niningerite (MgS), at 15 GPa / PW91 / atomic volume 15.4 Å³/atom [experiment: MgS (Fm-3m) at ambient pressure: volume 17.61 Å³/atom (diffraction)]
CoAg8O (P4/nmm) / r2SCAN meta-GGA / atomic volume 15.8 Å³/atom
Nb2S5 (I4/mmm), at 7.5 GPa / GFN1-xTB (tight binding) / density of states within about 0.2 eV of the Fermi energy 1.203 states/eV per atom
BaOs2P2 (I4/mmm) / PBEsol with the coupling to phonons / Sommerfeld constant γ 5.73 mJ/(mol K²)
zincblende AlP (F-43m), +1.6% biaxial strain in the (110) plane / PET-OMAD-S (machine-learned potential) / atomic volume 20.9 Å³/atom
BiSb3Se3Te3 (Cm), 2D form, 2 layers / PET-MAD-S 1.6+D3(BJ) (machine-learned potential) / cleavage energy Ecl 0.34 J m-2
PdI3Cl (Cc) / r²SCAN+rVV10 / atomic volume 32.5 Å³/atom
Mg2Ir3Ge (P63/mmc) / PBEsol with the coupling to phonons / Sommerfeld constant γ 25.93 mJ/(mol K²)
B2 ScAu / r2SCAN meta-GGA / rms group velocity of electrons at the Fermi energy 6.67 10⁵ m/s
D022 NbAl3 (I4/mmm), +2% uniaxial strain along [110], other dimensions held / WC / density of states within about 0.2 eV of the Fermi energy 0.135 states/eV per atom
Ho2O2(CN2) (P-3m1) / r2SCAN meta-GGA / atomic volume 13.6 Å³/atom
NiGeSe (Pca21) / r2SCAN meta-GGA / atomic volume 16.2 Å³/atom
half-Heusler HfRhBi / r²SCAN+D4 / ρ_calc 12.64 g/cc / decomposition energy (negative if stable) -114 meV/atom
HfZrN2Se (P-6m2) / r²SCAN, from the elastic constants / polycrystalline P-wave velocity VP 5.69 km/s / transverse elastic wave velocity vt of the polycrystalline material 3.05 km/s / elastic Debye temperature 410 K
B11 ZrAg (P4/nmm), +1.2% uniaxial strain along [110] / DFT (PBEsol) / total EPC strength λ 0.273 / electronic mean free path at T = 300 K 8.937 nm
Ti3Ni4 (R-3) / r2SCAN meta-GGA / E_form -0.40 eV atom⁻¹
K3PtH6 (Fm-3m) / r2SCAN meta-GGA / E_form -0.33 eV atom⁻¹
L21 TiNi2Sn / revTPSS / atomic volume 13.8 Å³/atom [experiment: volume 14.11 Å³/atom (diffraction)]
MnF3 (C2/m) / r²SCANh / maximum local magnetic moment 3.13 μ_B / μ_0M_s 0.00 T / lowest energy among non-FM spin configurations, referenced to FM -21 meV per magnetic atom [experiment: MnF3 (monoclinic, C2/c): ordered moment 4 μB (for Mn, 4.2 K)]
Ca2AgSi3 (Fmmm) / DFT (PBE) / atomic volume 21.7 Å³/atom [experiment: volume 21.55 Å³/atom (diffraction)]
MgZnO2 (I41/amd), (0 0 1) facet, 8.5 Å film / DFT (PBEsol) / avg. NN distance rNN 2.103 Å / height difference between the highest and lowest nuclei in the film 6.493 Å / minimum nearest-neighbour distance 2.081 Å
Cs3MnO4 (Imm2) / r²SCAN+U / E_form -1.76 eV atom⁻¹
NaLiAg2I4 (I-4m2) / r2SCAN meta-GGA / E_form -0.83 eV atom⁻¹
Tl2IBr (P4/mmm) / r²SCAN+rVV10 / atomic volume 39.3 Å³/atom